rhombohedral Sb2Te3 [#166], sheared by +1.2% between the [1-100] and [11-20] axes by DFT-LDA (remark: without LO-TO splitting) → highest Γ-point phonon frequency 167 cm⁻¹; vs expt.: unstrained Sb2Te3 (rhombohedral, R-3m): highest zone-centre phonon = 165 cm⁻¹ (Raman spectroscopy)
tetragonal Cr5B3 [#140] by r2SCAN meta-GGA → maximum ρλ over the transport axes 8.88 ×10⁻¹⁶ Ω m²
rhombohedral Y6MoO12 [#148], mobile electrons by r2SCAN+SOC (remark: The electrons are so heavy that they may hop rather than move in bands, which the calculation assumes) → thermopower S with 1e+18 carriers/cm³ at 300 K -739 uV/K, thermopower S with 1e+19 carriers/cm³ at 300 K -541 uV/K, thermopower S with 1e+20 carriers/cm³ at 300 K -342 uV/K, thermopower S with 1e+21 carriers/cm³ at 300 K -136 uV/K
Sb3AsS6 [Pmc21] by r2SCAN+rVV10 → stiffness coefficient c11 103 GPa, stiffness coefficient c12 24.6 GPa, stiffness coefficient c13 18.0 GPa, stiffness coefficient c22 38.5 GPa, stiffness coefficient c23 15.2 GPa, stiffness coefficient c33 29.9 GPa
monoclinic Sc2Zr [#15] by r2SCAN meta-GGA → 3d orbital population per Sc atom (occupied states) 1.8, centre of gravity of the occupied Sc 3d states with respect to the Fermi energy -0.98 eV, 4d orbital population per Zr atom (occupied states) 3.3, centre of gravity of the occupied Zr 4d states with respect to the Fermi energy -1.10 eV
tetragonal Ca5Ag2Cd [#140] by r2SCAN meta-GGA → average QTAIM atomic volume of Ca 18.3 Å³, average QTAIM atomic volume of Ag 42.7 Å³, average QTAIM atomic volume of Cd 66.2 Å³
Y3Co4Ge4 [Immm] by r2SCAN meta-GGA → density of states at the Fermi level 0.61 per eV per atom
trigonal Cs3CaMg2Cl9 [#164] by HSE06 hybrid DFT → computed direct band gap 6.51 eV, computed band gap with SOC 6.35 eV
triclinic Sc6PtP2Se3 [#2], neutral Pt-on-P antisite, 36-atom cell, μ_i = μ_i(pure element) by optPBE-vdW (remark: doubtful: it includes the strain energy of another functional's geometry) → defect formation energy 1.3 eV
Li2PbCeCl8 [P-1] by r2SCAN+rVV10 → computed direct band gap 1.04 eV, computed band gap with SOC 0.94 eV
monoclinic FeCr2SeS3 [#8] by r2SCAN meta-GGA → EFG V_zz (Fe) -1.96 ×10²¹ V/m², (V_xx − V_yy)/V_zz at the Fe site 0.93, EFG V_zz (Se) -3.42 ×10²¹ V/m², (V_xx − V_yy)/V_zz at the Se site 0.65
monoclinic Zn2TeS [#8] by HSE06 hybrid DFT → computed direct band gap 2.16 eV
rhombohedral TlCa3I8 [#166] by r2SCAN+rVV10 → EFG V_zz (Tl) 1.20 ×10²¹ V/m², (V_xx − V_yy)/V_zz at the Tl site 0.10, EFG V_zz (Ca) -0.20 ×10²¹ V/m², (V_xx − V_yy)/V_zz at the Ca site 0.44, magnitude of the Ca quadrupole coupling constant 0.196 MHz, highest zero-field quadrupole resonance frequency of the Ca nuclei 0.041 MHz
Sn4Se5Te3 [P3m1], on the lattice of W4Se5Te3 by r2SCAN+D3(BJ) → average nearest-neighbor distance 2.774 Å, average distance from the Sn site to its 6 nearest neighbors 2.872 Å
C4H22Cl3NdO10 [P-1] by r2SCAN+rVV10 → stiffness coefficient c44 14.5 GPa, stiffness coefficient c55 10.9 GPa, stiffness coefficient c66 12.1 GPa, stiffness coefficient c14 0.0 GPa, stiffness coefficient c15 -6.0 GPa, stiffness coefficient c16 -3.5 GPa
InGa2AlO6 [C2/c] by r2SCAN meta-GGA → mass per unit volume 5.69 g/cm³, decomposition energy (negative if stable) 38 meV atom⁻¹, crystal binding energy relative to isolated atoms 5.17 eV per atom
monoclinic La4N2S3 [#12] by r2SCAN+SOC → intrinsic σ/τ along the most conductive axis at 900 K 0.00069 ×10¹⁸ per Ω m s, undoped σ/τ along the second-best conducting axis at 900 K 0.00028 ×10¹⁸ per Ω m s, intrinsic conductivity per relaxation time σ/τ at 900 K along the least conductive axis 0.00017 ×10¹⁸ per Ω m s
orthorhombic Cu2(OH)3Cl [#62] by r2SCAN+U → E above hull 0.0 meV atom⁻¹, mass per unit volume 3.76 g/cm³; vs expt.: density = 3.76 g/cm³ (atacamite, specific gravity)
monoclinic AuPO4 [#15] by r2SCAN meta-GGA → mass per unit volume 5.70 g/cm³, decomposition energy (negative if stable) -123 meV atom⁻¹, crystal binding energy relative to isolated atoms 4.46 eV per atom
cubic TiFe4Pd [#216] by r2SCAN meta-GGA → Ti magnetic moment -1.09 μ_B, Fe magnetic moment 2.69 μ_B, Pd magnetic moment 0.31 μ_B
orthorhombic WTe2, (001) facet, outermost layer Te, subsurface Te and W by r2SCAN+rVV10 → E_vac − E_F 4.7 eV; vs expt.: work function = 4.9 eV ((001) face, laser ARPES)
orthorhombic Sr2Pd5Zn5 [#47] by r2SCAN meta-GGA → small-sphere absorption in water over the 400–700 nm range 26 μm²/μm³, small-sphere absorption in water over the 700–1350 nm range 4.9 μm²/μm³
monoclinic Cs2H6TeO6Cl2 [#14] by r2SCAN meta-GGA → minimum H–O interatomic distance 0.98 Å, minimum Te–O interatomic distance 1.92 Å, minimum H–Cl interatomic distance 2.07 Å, minimum Cs–O interatomic distance 3.19 Å
Ni3In [P63/mmc], Pd substituting for Ni, 1 in 18 by DFT (PBEsol) → substitutional energy -0.3 eV
4H-SiC, Er incorporated on the C sublattice, Wyckoff position 2a (0, 0, 0.19) by r2SCAN with HSE06 band edges (remark: further charges may be stable) → zero-phonon transition energy for hole capture by the q = -1 defect 2.58 eV, lattice relaxation energy for hole capture by the -1 charge state 0.32 eV, average phonon energy ⟨ħω⟩ for hole trapping at a defect of charge -1 66 meV, classical barrier ΔE_b for non-radiative hole capture in the -1 charge state 4.04 eV, peak photon energy emitted if hole capture by the -1 charge state is radiative 2.26 eV, luminescence band width at 300 K for capture of a hole by the defect with charge -1 0.37 eV
Ba4ZrO6 [R-3c], (10-11) surface, ending in O over 2 Ba and, on the other side, ending in Ba over O by r2SCAN meta-GGA → mean surface energy γ 0.81 J/m^2, tensile surface stress averaged over both faces and all in-plane directions 0.6 N/m
trigonal AmSn3I8 [#156] by HSE06 hybrid DFT → computed direct band gap 1.36 eV
rhombohedral Ta2CrCo3 [#166] by r2SCAN meta-GGA → Fermi-level DOS projected onto Ta 5d orbitals (per eV per Ta atom) 0.83, Fermi-level DOS projected onto Cr 3d orbitals (per eV per Cr atom) 0.56, Fermi-level DOS projected onto Co 3d orbitals (per eV per Co atom) 0.79
tetragonal In2SbAs [#115] by r2SCAN+rVV10 → interband contribution to ε_2 at 3 eV 11, interband contribution to ε_2 at 5 eV 9.8
orthorhombic Ca4PdGa3 [#25], (010) facet, outermost layer Ca2PdGa, subsurface Ca2Ga2 by r2SCAN meta-GGA → E_vac − E_F 3.1 eV
tetragonal Zr2RhZn2In6 [#123] by r2SCAN meta-GGA → 450 nm reflectance 55 %, 550 nm reflectance 54 %, 633 nm reflectance 52 %, 650 nm reflectance 52 %
Pbcn CaNb2O6(010) on F-43m AlP(110) by r2SCAN+rVV10 with HSE06 band edges → valence band step from the substrate to the film -3.54 eV, conduction band step from the substrate to the film -0.52 eV